First-principles data

[PBE0] ScCuS2 (P3m1): calculated band gap = 2.43 eV [measured: band gap 2.05 eV (powder, diffuse reflection spectroscopy)]
[HSE06] NaLiAl2Te4 (Pc, #7): calculated band gap = 3.23 eV